Calculated properties

C₂₀H₁₂FeN₈Pd (#2), (110) slab, N (out of C₂HN) termination above H, H, C₂H (out of C₂HN) and C, from the bulk band edges by r²SCAN+rVV10 -> surface ionization energy 5.24 eV
IO₃Tl (#160) by DFT-r2SCAN -> energy above hull 0.0 meV/atom, cohesive energy 2.93 eV/atom, density 6.79 g/cm³, formation energy with spin-orbit coupling -0.508 eV/atom; vs lab value: density 6.8 g/cm³ (trigonal), formation enthalpy -267.4 kJ/mol (298.15 K, evaluated thermochemical data)
BaC₂CaO₆ (#11), conduction electrons by r²SCAN+SOC -> highest power factor over relaxation time (300 K) 9.5 ×10¹⁰ W/(m K² s), highest power factor over relaxation time (600 K) 20 ×10¹⁰ W/(m K² s), highest power factor over relaxation time (900 K) 26 ×10¹⁰ W/(m K² s)
MgNb₂Pt₉ (#123) by DFT-r2SCAN -> electrons per atom (filled shells, Nb 4d) 4.0, band centre from the Fermi level (filled shells, Nb 4d) -4.32 eV, electrons per atom (filled shells, Pt 5d) 9.0, band centre from the Fermi level (filled shells, Pt 5d) -4.06 eV
Ba₄MnO₁₂Sn₃ (#229) by DFT-HSE06 -> sizes of the largest moments within atomic spheres (Mn) 2.75 μB
kagome FeSn (P6/mmm) by r²SCAN+DMFT at 600 K with a fixed double counting, paramagnetic -> paramagnet's gap by DMFT 0.0 eV, largest instantaneous local moment along one axis by DMFT 2.19 μB, lasting local moment by DMFT 1.53 μB; vs lab value: band gap 0 eV (metallic, no gap)
Ni3IrZn (P21/c) by DFT-r2SCAN -> mean Bader charge (Ni) 0.06 e, mean Bader charge (Ir) -0.59 e, mean Bader charge (Zn) 0.40 e
As₆BGa₄In (#115), tin substituting for indium (Sn_In), 1 in 4 by r²SCAN+rVV10 -> substitution energy 1.12 eV
AgAu₄In (#12) by DFT-PBEsol (remark: without LO-TO splitting) -> highest zone-center phonon 158 cm⁻¹
WMo8 (I4/mmm), +3.6% biaxial strain in the (100) plane by DFT-r2SCAN -> lowest optical phonon at the zone centre (negative if imaginary) 109.2 cm⁻¹
Cu₂Ga₂Se₃Te (#5) by DFT-PBEsol -> lowest optical phonon at the zone centre (negative if imaginary) 60.12 cm⁻¹
UCmO4 (R-3m) by r²SCAN+U -> net moment 0.00 μB per formula unit